Simulation summary

formula; space group; system; method; remark; result; expt.
CaBiO₃; No. 62; -; HSE06; -; calculated band gap 0.00 eV; -
AgIn₂AlF₆; No. 225; -; PBEsol; doubtful; hole mass (harmonic mean over directions) 5.882 m_e; -
BaPtIrO₆; No. 149; -; r²SCAN and HSE06; -; "electronic permittivity 6.76; ionic permittivity 6.59; refractive index 2.60; birefringence 0.929; reflectance below the gap 0.198; electronic polarisability 21.7 Å³ per formula unit"; -
ZrVBr₆; No. 162; at 3 GPa; rVV10; -; "highest zone-centre vibration of the computed cell 276.1 cm⁻¹; largest spin moment on one atom 2.330 μB"; -
C6H8N2O2; P21/c; -; HSE06+D3(BJ); -; electron effective mass 2.49 m_e; -
LaTa₂N₄; No. 63; -; r2SCAN; -; "interband ε2 (0.5 eV) 1.0; interband ε2 (0.75 eV) 1.6; interband ε2 (1 eV) 1.6; interband ε2 (1.25 eV) 6.0; interband ε2 (1.5 eV) 9.2; interband ε2 (2 eV) 6.8"; -
Ba₃La₃Cu₆O₁₄; No. 42; -; r²SCAN+rVV10; the magnetic order is undecided; "largest atomic moment 0.50 μB; magnetisation 0.00 T; size of the spin polarisation at Fermi level 0.00 %; lead of parallel spins over the best other order -57 meV per magnetic atom"; -
AgCu₂SbTe₄; No. 121; -; PBEsol; without LO-TO splitting; highest zone-center phonon 185 cm-1; -
Y3IrO6; R-3; -; r2SCAN; -; "energy above hull 78 meV/atom; cohesive energy 6.70 eV/atom; density 6.83 g/cm³; formation energy with spin-orbit coupling -3.056 eV/atom"; -
monazite-type SrSeO₄; -; at 300 K; r2SCAN; -; "lattice thermal conductivity within one 100 nm grain (a) 1.6 W/(m K); lattice thermal conductivity within one 100 nm grain (b) 1.3 W/(m K); lattice thermal conductivity within one 100 nm grain (c) 1.4 W/(m K)"; -
ZrRuCoIn; No. 216; -; r2SCAN; -; bulk modulus 180 GPa; -
Ni₄InSi; No. 26; -; r2SCAN; -; "interband ε2 (0.5 eV) 60; interband ε2 (0.75 eV) 81; interband ε2 (1 eV) 55; interband ε2 (1.25 eV) 32; interband ε2 (1.5 eV) 27; interband ε2 (2 eV) 16"; -
ordered InAs₀.₅P₀.₅; No. 115; P-on-In antisite (PIn); r²SCAN+rVV10 with HSE06 band edges; -; emission width at 300 K (hole capture at charge +1) 0.25 eV; -
P63mc MoN(11-20) on I41/amd ZrSiO4(110); -; -; r²SCAN+rVV10; -; "shortest distance across 2.10 Å; interface dipole -0.269 eV"; -
Mg₂Au₄AgAl; No. 166; neutral Mg-on-Al antisite (MgAl), 32-atom cell; LDA; -; density of states within about 0.4 eV of the Fermi level 0.261 states/eV per atom; -
C₄H₄BaO₆; No. 19; -; r²SCAN+rVV10; -; "electron density of states mass 7.8 m_e; effective density of conduction states at 300 K 5.5e+20 per cm³; distance to the next conduction band 0.00 eV; hole mass 9.5 m_e; hole density of states mass 12 m_e; effective density of valence states at 300 K 1.1e+21 per cm³"; -
zincblende InSb; No. 216; -; rVV10; -; "isotropic shear modulus 18.0 GPa; isotropic Young's modulus 46.4 GPa; isotropic Poisson's ratio 0.291; elastic constant C11 52.5 GPa; elastic constant C12 29.2 GPa; elastic constant C13 29.2 GPa"; shear modulus 23 GPa (isotropic average), Young's modulus 61.9 GPa (zincblende, isotropic polycrystal average), Poisson's ratio 0.298 (isotropic average of measured elastic constants), C11 69.2 GPa, C12 37.35 GPa (zincblende, 298 K)
Ca₂B₆O₁₁; No. 14; Be on the B site (BeB), site 4e at 0.01 0.25 0.99; HSE06; further charges may be stable; "transition level above valence band (0/-1) 1.25 eV; transition level below conduction band (0/-1) 6.27 eV"; -
La2RhIr; P21/m; -; r2SCAN; -; "mean Bader basin volume (La) 21.7 Å³; mean Bader basin volume (Rh) 24.4 Å³; mean Bader basin volume (Ir) 27.1 Å³"; -
Li(NH₃)₂Cl; No. 15; -; r2SCAN; -; r2SCAN gap without the coupling 4.47 eV; -
CuSe₂ (101) on top of CdZnTe₂ (001) [zincblende (100)]; -; -; r²SCAN+rVV10; -; "shortest distance across 2.55 Å; interface dipole 0.10 eV"; -
Ca₂NbVO₆; No. 14; -; r²SCAN+U and HSE06; -; highest polar longitudinal frequency 784 cm-1; -
Zr8Fe2Rh; C2/m; -; r2SCAN; -; "nearest neighbours (Zr–Fe) 2.32 Å; nearest neighbours (Zr–Rh) 2.77 Å"; -
Zr3CoAs2; Pnma; -; r2SCAN; -; "states at the Fermi level per eV per atom of its element (Zr 4d) 0.67; states at the Fermi level per eV per atom of its element (Co 3d) 0.78; states at the Fermi level per eV per atom of its element (As 4s) 0.007; states at the Fermi level per eV per atom of its element (As 4p) 0.076"; -